DFT results

K2SI3Br3 (No. 42), (001)-plane biaxial strain: +1.6% by M06-2X -> calculated minimum direct band gap 3.897 eV
α-CaF2, (110)-plane biaxial strain: +2% by HSE06 -> calculated minimum direct band gap 9.432 eV [measured: unstrained CaF2 (Fm-3m): smallest direct gap 12.1 eV (far-UV reflectance)]
K2Sn2TeSe5 (No. 1) by evGW@r²SCAN -> calculated minimum direct band gap 2.803 eV
In2Al2P3As (No. 160) by HSE06 -> calculated minimum direct band gap 1.644 eV
RhSbS3 (No. 11), ultrathin sheet, number of layers: 1 by HISS -> calculated minimum direct band gap 1.591 eV
gallium aluminum phosphide (GaAl2P3) (No. 156), uniaxially strained by -0.8% along [0001] by DD-r²SCANH -> calculated minimum direct band gap 3.073 eV
wurtzite CdSe (No. 186), uniaxially strained by -1.5% along [11-20] by TPSSh -> calculated minimum direct band gap 1.356 eV [measured: unstrained CdSe (hexagonal, P63mc): band gap 1.74 eV]
ilmenite-type NaNbO3 (No. 148) by GLLB-SC -> calculated minimum direct band gap 6.762 eV [measured: NaNbO3 (Pbcm): smallest direct gap 4.45 eV (295 K, spectroscopic ellipsometry)]
cesium sodium scandium chloride (CsNa2ScCl6) (No. 146) by HISS -> calculated minimum direct band gap 6.546 eV, GH 6.54 GPa, E_Hill 17.18 GPa, elastic stiffness constant C11 24.48 GPa, elastic stiffness constant C12 11.13 GPa, elastic stiffness constant C13 9.67 GPa
LuNbO4 (Pban) by HSE06 -> calculated minimum direct band gap 5.303 eV
calcium niobium sulfide (CaNb2S6) (No. 12) by SCAN -> calculated minimum direct band gap 1.351 eV
C8H18N2Se4 (No. 12) by HSE12s -> calculated minimum direct band gap 2.578 eV
Ti2Ru3P2 (R3m) by PBEsol+U -> calculated minimum direct band gap 0.839 eV
CuO2F (No. 20) by HSE06+D3(BJ) (remark: doubtful) -> calculated minimum direct band gap 0.989 eV
K2HgSiTe4 (No. 121), uniaxially strained by +0.75% along [001] by r²SCAN -> calculated minimum direct band gap 1.169 eV
scheelite-type BaMoO4, uniaxially strained by +1.5% along [100] by HSE06 -> calculated minimum direct band gap 5.684 eV, reciprocal of the direction-averaged inverse hole effective mass 3.314 m₀, strain energy per atom 0.558 meV per atom, stress along the uniaxial loading direction (positive for tension) 0.828 GPa [measured: unstrained BaMoO4 (I41/a): band gap 4.43 eV (Urbach fit of absorption edge)]
RbAgCu2H4 (F-43m) by HSE06 -> calculated minimum direct band gap 1.591 eV
CaAlPO (P63mc), on the lattice of CaAlAsO by N12-SX -> calculated minimum direct band gap 3.934 eV
MgHgGe2P4 (No. 82), uniaxially strained by +2.4% along [001] by LAK -> calculated minimum direct band gap 1.769 eV
GeF4 (No. 15) by DD-r²SCANH -> calculated minimum direct band gap 13.10 eV
hafnium zirconium oxide (Hf3ZrO8) (No. 115), (001)-plane biaxial strain: -3% by vdW-DF-C09 -> calculated minimum direct band gap 4.508 eV
magnesium lead zinc telluride (MgPb2Zn3Te6) (No. 25), using the MgCd2Zn3Te6 cell parameters by HSE06 -> calculated minimum direct band gap 1.434 eV
Ga2Al2N3P (No. 35), under biaxial strain of +1.5% in the (001) plane, other dimensions fixed by HSE06 -> calculated minimum direct band gap 0.925 eV
Hf3S5Te (No. 157) by rVV10 -> calculated minimum direct band gap 1.206 eV
HfO2 (Pca21), -4.5% uniaxial strain along [001], other dimensions held by evGW0@r²SCAN -> calculated minimum direct band gap 6.487 eV [measured: unstrained HfO2 (monoclinic, P21/c): smallest direct gap 5.61 eV (powder, 300 K, diffuse reflectance)]
KNaBeGeI6 (No. 146) by revM06 -> calculated minimum direct band gap 5.443 eV
Mg3SSe2 (No. 71) by TPSS -> calculated minimum direct band gap 2.245 eV
magnesium gold sulfide (MgAu2S4) (No. 88) by HSE06 -> calculated minimum direct band gap 1.561 eV
BaTeS3 (Pnma), (001) surface, 22.0 Å film by HISS -> calculated minimum direct band gap 3.258 eV
wurtzite H4NF, pressure: 9 GPa by mBJ -> calculated minimum direct band gap 11.62 eV
AuCNS (No. 160) by HSE06 -> calculated minimum direct band gap 2.728 eV
YTlGeI6 (P312) by GW (G0W0@HSE06) -> calculated minimum direct band gap 4.322 eV